HSE run on tetragonal molybdenum dioxide finished: calculated energy gap = 0.00 eV
r²SCAN run on ZnBeSe2 (space group Pmn2_1, no. 31) finished: rms vibrational amplitude of zinc along a single axis at T = 0 K = 0.047 Å, rms vibrational amplitude of beryllium along a single axis at T = 0 K = 0.069 Å, rms vibrational amplitude of selenium along a single axis at T = 0 K = 0.040 Å
r²SCAN run on Y5Si3 (space group I4/mcm, no. 140) finished: Y 4d partial density of states at the Fermi level per eV per Y atom = 0.87, Si 3p partial density of states at the Fermi level per eV per Si atom = 0.11
r²SCAN run on VMnIr6 (space group P4/mmm, no. 123) (remark: metallic, and in good metals electrons carry most of the heat) finished: ratio of bulk to shear moduli (K/G) = 1.58, speed of longitudinal sound waves = 5.56 km/s, transverse acoustic velocity = 3.26 km/s, average sound velocity = 3.61 km/s, Debye temperature (ΘD) = 447 K, lower limit of lattice thermal conductivity = 1.2 W/mK
HSE06 with spin–orbit coupling run on double perovskite La2ZnPtO6, mobile holes (h⁺) finished: absolute Seebeck coefficient S(T = 600 K) at doping level N = 1e+18 cm⁻³ = 688 uV/K, absolute Seebeck coefficient S(T = 600 K) at doping level N = 1e+19 cm⁻³ = 489 uV/K, absolute Seebeck coefficient S(T = 600 K) at doping level N = 1e+20 cm⁻³ = 294 uV/K, absolute Seebeck coefficient S(T = 600 K) at doping level N = 1e+21 cm⁻³ = 119 uV/K
r²SCAN+rVV10 run on TlSO2Br (space group Pmmn, no. 59) finished: calculated energy gap = 1.93 eV
HSE run on InCr4S8 (space group F-43m, no. 216) finished: calculated energy gap = 0.00 eV
DD-r²SCANH run on BaAu2SiTe3Se (space group P1, no. 1), uniaxial ε_[100] = +1.6%, ε⊥ = 0 finished: calculated Eg^dir = 1.780 eV
rVV10 run on 1T-tin diselenide (remark: doubtful: it relaxed to a cell whose proportions differ from the given one's by over 8%) finished: atomic volume = 27.0 A^3/atom [experiment: volume = 25.73 Å³/atom (diffraction)]
r²SCAN run on KMg3AlSi3O10(OH)2 (space group P1, no. 1) finished: mean Bader charge on potassium atoms = 0.90 e, mean Bader charge on magnesium atoms = 1.76 e, mean Bader charge on aluminum atoms = 2.57 e, mean Bader charge on hydrogen atoms = 0.55 e, mean Bader charge on silicon atoms = 3.33 e, mean Bader charge on oxygen atoms = -1.65 e
r²SCAN run on LaGeSi (space group I-4m2, no. 119) finished: La 5d partial density of states at the Fermi level per eV per La atom = 0.50, La 4f partial density of states at the Fermi level per eV per La atom = 0.16, Ge 4s partial density of states at the Fermi level per eV per Ge atom = 0.15, Ge 4p partial density of states at the Fermi level per eV per Ge atom = 0.29, Si 3p partial density of states at the Fermi level per eV per Si atom = 0.28
HSE12s run on BeZnS2 (space group Pmn21), (010) surface, 21.7 Å film finished: calculated Eg^dir = 3.992 eV